Calculated properties

Crystal & Symmetry & Case & Theory & Remark & Result & measured \\
\hline
NF₆H & I4̄m2, no. 119 & - & r2SCAN+D4 & - & formation enthalpy -0.68 eV atom⁻¹ & - \\
WSr₂O₄F₂ & P1̄, no. 2 & - & HSE06 & - & calculated direct band gap 6.51 eV & - \\
TaI₂Cl₂ & Immm, no. 71 & - & r2SCAN+rVV10 & - & ρ 5.57 g/cm^3; energy relative to the most stable decomposition products -18 meV/atom; cohesion energy 3.89 eV atom⁻¹ & - \\
Cs2IBr & P4/mmm & - & HSE06 & - & calculated bandgap 4.92 eV & - \\
AlAs & - & +3% uniaxial strain along [110], other dimensions held & revPBE+D3(BJ) & - & calculated bandgap 1.46 eV & unstrained AlAs (zincblende, F-43m): band gap 2.15 eV (300 K, indirect, excitonic gap, photoluminescence) \\
NaPr2IrO6 & P21/c & - & r²SCAN & - & formation enthalpy -2.44 eV atom⁻¹ & - \\
Sc4Se3Te3 & - & sheet & GGA-PBE & - & formation enthalpy -1.40 eV atom⁻¹ & - \\
Al₆Li₅H₄ & R3̄m, no. 166 & - & r2SCAN+rVV10 & - & energy relative to the most stable decomposition products 37 meV/atom & - \\
Nowotny–Juza ZnLiP & - & - & r2SCAN+D3(BJ) & - & volume per atom 15.1 A^3/atom & volume 16.08 Å³/atom (diffraction) \\
VRbTe₂ & R3̄m, no. 166 & - & GGA-PBE & - & ρ 5.18 g/cm^3; energy relative to the most stable decomposition products 35 meV/atom; cohesion energy 3.30 eV atom⁻¹; total density of states (TDOS) at EF 1.10 per eV per atom & - \\
CaF2 & Fm-3m & -2% biaxial strain in the (001) plane & GGA-PBEsol & - & volume per atom 12.9 A^3/atom & unstrained CaF2 (Fm-3m): volume 13.58 Å³/atom (diffraction) \\
AlCdAsSe & R3m, no. 160 & - & r2SCAN+rVV10 & - & ρ 4.85 g/cm^3; energy relative to the most stable decomposition products 11 meV/atom; cohesion energy 3.37 eV atom⁻¹ & - \\
ZnNi₄Tm (111) & F4̄3m, no. 216 & - & RPBE & on the Ni side of (111), next to Ni and Tm & RPBE energy barrier for dissociative chemisorption of CO(g) 1.04 eV; RPBE energy barrier for CO dissociation from the molecularly adsorbed state 2.98 eV; DFT-RPBE transition state energy for dissociative chemisorption of CO 1.04 eV; RPBE energy of CO fragments coadsorbed on neighboring sites -0.42 eV & - \\
ZnCd₂BeSe₄ & Pm, no. 6 & +1.5% biaxial strain in the (100) plane & mBJ & - & calculated smallest valence-to-conduction band gap at the same k-point 2.230 eV & - \\
GaInScN₃ & P3m1, no. 156 & - & BLYP & - & formation enthalpy -0.61 eV atom⁻¹ & - \\
hcp Y & - & +1.5% biaxial strain in the (11-20) plane & PBE+rVV10L & - & calculated bandgap 0.00 eV & unstrained Y (α, P63/mmc): band gap 0 eV (a metal, no gap) \\